Computed values

Formula	Space group	System	Theory	Remark	Result	experiment
SrTiO3	No. 99	native O interstitial	HSE	further charges may be stable; By its imaginary polar vibration the perfect crystal would distort at 0 K, and these numbers are for the undistorted form	(0/2−) level relative to the valence band maximum 2.18 eV; (0/2−) level's depth below the conduction band minimum 1.18 eV	-
Sr5V3O12(O2)	P63/m	-	r²SCAN	-	occupation n_3d per V atom 3.0; occupation n_2p per O atom 4.9	-
Li2O	No. 62	under biaxial strain of +2.4% in the (001) plane	r²SCAN+D3(BJ)-ATM	-	lowest optical phonon frequency at Γ (imaginary shown as negative) 162.8 cm-1; one-third of the trace of the high-frequency dielectric tensor 2.870; direction-averaged n(0) 1.694	unstrained Li2O (Fm-3m): electronic permittivity 2.68 (infrared reflectivity); unstrained Li2O (cubic, Fm-3m): refractive index 1.644 (at 589 nm, 298 K)
Heusler Rh2MnGe	-	-	r²SCAN	-	formation energy from the elements -0.59 eV per atom	-